With r²SCAN, we obtain for La₂ScPt₃Si₄ in P-4m2 an optical reflectivity R at 450 nm of 47 %, an optical reflectivity R at 550 nm of 43 %, an optical reflectivity R at 633 nm of 50 % and an optical reflectivity R at 650 nm of 50 %.

Calculations on BaCe2O4 in Pnma with r2SCAN+U shifted to the HSE06 gap yield a refractive index extrapolated to infinite wavelength of 2.01, a high-frequency dielectric constant of 4.04, an index of refraction at 589 nm of 2.10, an optical birefringence (λ → ∞) of 0.024, a birefringence at a wavelength of 589 nm of 0.026 and a direct absorption onset at α = 1 μm⁻¹ of 2.35 eV.

Calculations on La₃SnSb in Cmmm with r2SCAN+rVV10 yield a stiffness matrix element C44 of 30.3 GPa, a stiffness matrix element C55 of 31.1 GPa and a stiffness matrix element C66 of 33.1 GPa.

With r²SCAN, we obtain for Sr₃Ag₃Ga₈ in Immm (remark: metallic, and in good metals electrons carry most of the heat) a Pugh ratio (K/G) of 1.69, a longitudinal wave velocity of 4.08 km/s, a transverse elastic wave velocity vt of 2.34 km/s, a mean sound speed of 2.60 km/s, a θ_Debye of 281 K and a minimum lattice thermal conductivity κ_min of 0.64 W/mK.

With r²SCAN, we obtain for NiInZrS₃ in P2₁/m a ρλ along the worst axis of 312 ×10⁻¹⁶ Ω m².

With r2SCAN + spin-orbit coupling, we obtain for KAc₂NpO₆(O₂) in P2/m a r2SCAN band gap with spin-orbit coupling of 0.77 eV.

With r²SCAN, we obtain for Ti₃In in Pm-3n (remark: the magnetic order is undecided) a net magnetization of 0.00 μ_B/atom.

Calculations on Pd12Au3Ge in P4/mmm with r²SCAN yield a compression modulus of 177 GPa.

With r²SCAN, we obtain for NiCu₃In₂ in P-3m1 (+1.2% biaxial strain in the (10-10) plane) a volume per atom of 14.5 A^3/atom.

With HSE06 + spin-orbit coupling, we obtain for mobile electrons in TeSe₃O in P1 a thermoelectric power at 300 K and a carrier density of 1e+18 cm⁻³ of -629 uV/K, a thermoelectric power at 300 K and a carrier density of 1e+19 cm⁻³ of -432 uV/K, a thermoelectric power at 300 K and a carrier density of 1e+20 cm⁻³ of -243 uV/K and a thermoelectric power at 300 K and a carrier density of 1e+21 cm⁻³ of -87 uV/K.

With spin-polarised G0W0@r2SCAN+U (with PBEsol+U's spin-orbit coupling added), we obtain for NaV2O4 in C2/c (start: r²SCAN+U) an energy separation between spin-up and spin-down CBMs from one-shot GW on r2SCAN+U with spin-orbit interaction of 0.52 eV and an E(lowest unoccupied d) − EC (G₀W₀/r²SCAN+U, with SOC) of 0.00 eV.

Calculations on fergusonite lutetium tantalate in C2/c with r²SCAN yield a dominant Raman mode frequency of 824 cm⁻¹, a percentage share of the strongest Raman line in the spectrum's area of 33, a Raman scattering efficiency S of the strongest mode of 300 ×10⁻⁹ per cm per sr, a total Raman scattering efficiency of 900 ×10⁻⁹ per cm per sr and a mean optical dielectric constant of 4.40. In experiments on LuTaO4 (M'-type fergusonite, P2/a, P2/c), the electronic permittivity is 4.18 (ceramic, 300 K, infrared reflectivity fit).

Calculations on In₂Ga₃As₃S₃ in Pmm2 (at 600 K) with r2SCAN+rVV10 yield a phonon frequency below which 50% of the heat is carried of 50 cm⁻¹ and a phonon frequency below which 90% of the heat is carried of 122 cm⁻¹.

Calculations on Li₂GaScO₄ in I-4 with MACE-MPA-0 (machine-learned potential) yield a Voigt–Reuss–Hill shear modulus of 40.45 GPa, a Young's modulus (Voigt–Reuss–Hill average) of 104.6 GPa, an elastic constant C11 of 106.0 GPa, an elastic constant C12 of 63.86 GPa, an elastic constant C13 of 73.96 GPa and an elastic constant C33 of 135.8 GPa.

With r2SCAN with HSE06 band edges, we obtain for an Al_Ti center in TiGe₂O₆ in C2/c (in the growth that favours it most) an energy of formation for net charge -1 with the electron chemical potential at the VBM of 3.32 eV.

Calculations on a Cl_O center in ZrSiO₄ glass (mean over sites, Fermi level at the valence band's top, against Cl2 molecules and O2 molecules) with HSE (remark: this method failed its lab check; a learned potential made the glass; the carrier often lies away from the defect) yield an E_f (q = -1) of 8.46 eV.

With HSE, we obtain for Pd₂AuCuSn₄ in P-3m1 a density of states within about 0.2 eV of the Fermi energy of 0.306 states/eV per atom.

With HSE, we obtain for CrRuIrGa in R3m (-1% uniaxial strain along [1-100]) (remark: doubtful) a calculated band gap Eg of 0.28 eV.

Calculations on Cu₂InVSe₄ in Ama2 with r²SCAN yield an energy above hull (E_hull) of 115 meV atom⁻¹, an atomisation energy per atom of 3.66 eV/atom and a calculated density of 5.09 g/cm^3.

With r2SCAN+rVV10, we obtain for CuPdS₆ in P-1 an interlayer binding energy without relaxation of the isolated layer of 33.0 meV Å⁻², an interlayer spacing in the crystal of 5.36 Å and a shortest interatomic distance between layers of 2.86 Å.

With DFT-LDA, we obtain for Ba₂Mn₄PbGe₃ in Amm2 a density of states within about 0.2 eV of the Fermi energy of 0.520 states/eV per atom, a degree of spin polarisation around EF of -20.80 % and a largest atomic spin magnetic moment of 2.047 μB.

With r²SCAN, we obtain for LaYAuZn in P4mm a cell length a of 3.660 Å, a lattice constant c of 7.347 Å, a calculated density of 8.268 g/cm^3 and a ⟨dNN⟩ of 3.108 Å.

With r2SCAN+U, we obtain for Sr₂CoHfO₆ in Fm-3m an energy above hull (E_hull) of 41 meV atom⁻¹, a calculated density of 7.01 g/cm^3 and a DFT+SOC formation energy of -2.803 eV/atom.

With r2SCAN+rVV10, we obtain for chalcopyrite CdSiSb₂ a compression modulus of 54 GPa.

With r2SCAN+rVV10, we obtain for ZnGaAlS₄ in I-4 (+1.2% biaxial strain in the (001) plane) an effective mass of electrons of 0.27 m0.

Calculations on YAu₈Al₂ in C2/m with r²SCAN yield a mean Bader basin volume V_Bader of Y of 14.7 Å³, a mean Bader basin volume V_Bader of Au of 21.5 Å³ and a mean Bader basin volume V_Bader of Al of 6.9 Å³.

With r²SCAN, we obtain for RbClF in I4/mmm (on the lattice of CsClF) (remark: without LO-TO splitting) a highest optical phonon frequency at Γ of 405 cm⁻¹.

Calculations on Y₃ZrN₄ in Cmmm with r2SCAN+rVV10 yield a volume per atom of 13.7 A^3/atom.

Calculations on Hg₂Cd₂S₃Te in Cm (on the lattice of Hg2Zn2S3Te) with HSE (remark: doubtful: the cells may differ in a second way, such as a distortion that only some of them made, so their differences needn't come from the stated change) yield a calculated minimum direct band gap of 0.707 eV and a median optical transition energy of 5.227 eV.

Calculations on SrZnNi(PO₄)₂ in P-1 (at 600 K) with r2SCAN+U yield a median mean free path of heat-carrying phonons of 14 nm, a median phonon group velocity (heat-carrying modes) of 3.0 km/s and a median relaxation time of heat-carrying phonons of 4.0 ps.

Calculations on Hf₂Ru₃Ga₂ in C2/m with r²SCAN yield a Vzz at the Hf nucleus of 17.1 ×10²¹ V/m², an EFG asymmetry (Hf) of 0.34, a magnitude of the Hf quadrupole coupling constant of 1395 MHz, a highest-frequency Hf NQR line of 295 MHz, a Vzz at the Ga nucleus of -8.45 ×10²¹ V/m² and an EFG asymmetry (Ga) of 0.02.

With PBEsol+DMFT, we obtain for Ni₂Pd₃Au in Cmmm a maximum PM-phase persistent d-shell moment of 0.704 μB and a max. instantaneous d moment of 1.051 μB.